Simulation summary

Compound, Space group, Case, Functional, Remark, Result, lab value
ordered Ba0.5Sr0.5Ta2O6, "P2/m, no. 10", -, r²SCAN+rVV10, -, mean electron effective mass 1.00 m_e, -
CdAs2, I4122, +0.8% biaxial strain in the (100) plane, GLLB-SC, doubtful, hole mass (harmonic mean over directions) 0.210 m_e, "unstrained CdAs2 (I4122): hole mass = 0.346 m_e (in the basal plane, cyclotron resonance)"
BaMgSnS4, Fdd2, -, r²SCAN+rVV10, -, formation energy -1.45 eV/atom, -
non-crystalline 47.1Ta2O5–33.8SiO2–19.1HfO2 (mol%), -, -, r²SCAN+rVV10, a learned potential made the glass; this method failed its lab check; its conductivities tend to be low, Allen-Feldman thermal conductivity (600 K) 0.741 W/(m K), -